{"formula": "CsV3Se2O12 (P63, 36 atoms per cell, 298 K, diffraction)", "source": "experimental", "unit cell volume [Å³]": 516}